Computed values

Sr2ZnP [Amm2, no. 38]
functional: r2SCAN+rVV10
free-carrier plasma energy without interband screening: 2.29 eV
minimum Drude plasma frequency over polarization directions: 0.89 eV
energy of the lowest plasmon mode: 11.95 eV
total solar absorptance of an opaque surface: 63 %
luminous transmittance T_lum for a 10 nm thin film: 34 %
spectral width of the hyperbolic regime: 0.88 eV

Mn2TiS6 [P-3m1, no. 164]
functional: r2SCAN+rVV10 shifted to the HSE06 gap
ordinary index n_o at 589 nm (E ⊥ c): 5.03
index of refraction along c at a wavelength of 589 nm: 3.47

CsNaLiYBi2 [Pbcm, no. 57]
functional: r²SCAN
mean atomic volume: 37.3 Å3/atom

TaIrSe4 [Cm, no. 8]
functional: r2SCAN+rVV10 and r2SCAN
longitudinal e_max: 0.30 C/m2
(k_t²)_max: 0.5 %
highest electromechanical coupling k² in the thickness-shear mode: 1.3 %
maximum e_31,f: 0.50 C/m2
maximum piezoelectric energy-harvesting figure of merit (FOM): 1.1 GPa

C3H7ClN8 [P-1, no. 2]
functional: HSE
calculated lowest direct bandgap: 5.25 eV
calculated band gap with SOC: 5.25 eV

MgSi10C10 [R3m, no. 160]
functional: HSE
calculated band gap: 1.83 eV

NaSbSe2 [R-3m, no. 166]
functional: GGA-PBEsol
mean atomic volume: 25.3 Å3/atom

barium cyanate (BaC2O2N2) [R-3c, no. 167]
functional: r²SCAN
mean atomic volume: 14.1 Å3/atom

Ca0.125Sr0.875V4O9 [P4/n, no. 85], random-alloy phase
functional: r2SCAN+U
mixing enthalpy ΔH_mix: 0.8 meV per atom
regular-solution coefficient of the mixing energy: 0.107 eV per shared site
spin magnetisation per atom: 0.00 μB/atom
density: 3.88 g/cm3
volume expansion relative to Vegard's rule: -0.4 %

TaO2 [I41/a]
functional: HSE06 + spin-orbit coupling
relaxation-time-normalized electrical conductivity of the undoped crystal parallel to the a axis at 900 K: 0.0035 ×10¹⁸ per Ω m s
undoped conductivity σ along lattice vector c divided by scattering time τ at 900 K: 0.0044 ×10¹⁸ per Ω m s

Ca2InO3Cl [P4/nmm, no. 129]
functional: SCAN+rVV10
mean atomic volume: 15.9 Å3/atom

Ge3AsO4F3 [P1, no. 1]
functional: SevenNet-0 (machine-learned potential)
remark: doubtful: it relaxed to a cell whose proportions differ from the given one's by over 8%
mean atomic volume: 19.1 Å3/atom

VAsTe4 [C2/m, no. 12]
functional: r2SCAN+rVV10
mean atoms-in-molecules (AIM) charge on V: 1.14 e
mean atoms-in-molecules (AIM) charge on As: 0.12 e
mean atoms-in-molecules (AIM) charge on Te: -0.32 e

SnO2 (100) on SiO2 (001) [P4_12_12]
functional: r2SCAN+rVV10 with HSE06 band edges
valence band offset of SnO2 with respect to SiO2: 0.09 eV
conduction band offset of SnO2 with respect to SiO2: -4.62 eV

hetaerolite (zinc manganite)
functional: r2SCAN+U, with HSE06's ε∞
highest zone-centre vibrational frequency including the LO shift: 727 cm-1

Cu4NiSi2S7 [P1, no. 1], (1-21) surface, top layer 5 S (out of 7 S), then Cu4NiSi2, from the bulk band edges
functional: r²SCAN
surface ionization potential: 5.32 eV

SrGeWO6 [P312, no. 149], p-type transport
functional: HSE06 + spin-orbit coupling
peak thermoelectric power factor per relaxation time at room temperature: 22 ×10¹⁰ W/(m K² s)
peak thermoelectric power factor per relaxation time at 600 K: 28 ×10¹⁰ W/(m K² s)
peak thermoelectric power factor per relaxation time at 900 K: 28 ×10¹⁰ W/(m K² s)

KAu2PuBr8 [P-1, no. 2]
functional: r2SCAN+rVV10
electric field gradient V_zz at K: -1.43 ×10²¹ V/m²
potassium electric field gradient (EFG) asymmetry parameter: 0.64
K quadrupolar coupling constant C_Q (absolute value): 2.09 MHz
highest-frequency K NQR line: 1.11 MHz

Mn2Te3 [C2/m, no. 12]
functional: r2SCAN+rVV10
net magnetization: 1.60 μB/atom

rocksalt magnesium sulfide
functional: DD-RSH-CAM
calculated band gap: 4.19 eV

AgZn3(CO3)4 [C2]
functional: r²SCAN
C–O nearest-neighbor distance: 1.27 Å
Zn–O nearest-neighbor distance: 2.02 Å
Ag–O nearest-neighbor distance: 2.26 Å

Ag5BS4 [Pmmn, no. 59]
functional: r²SCAN
elastic stiffness constant C11: 95.3 GPa
elastic stiffness constant C12: 40.6 GPa
elastic stiffness constant C13: 66.3 GPa
elastic stiffness constant C22: 69.7 GPa
elastic stiffness constant C23: 56.5 GPa
elastic stiffness constant C33: 93.4 GPa

cubic silver phosphate
functional: GGA-PBEsol
photon energy at which the absorption coefficient reaches 10 μm⁻¹: 3.637 eV
reflectance R at λ = 589 nm: 15.46 %
589 nm refractive index: 2.277
extinction coefficient at 589 nm: 0.186
193 nm refractive index: 1.817
extinction coefficient at 193 nm: 0.986
measured: refractive index = 1.975 (powder, at 589 nm, grain immersion in index oils)

platinum monogermanide (PtGe) [P6_3/mmc, no. 194]
functional: r²SCAN
ε_2 at 3 eV excluding the intraband (Drude) term: 8.5
ε_2 at 5 eV excluding the intraband (Drude) term: 9.3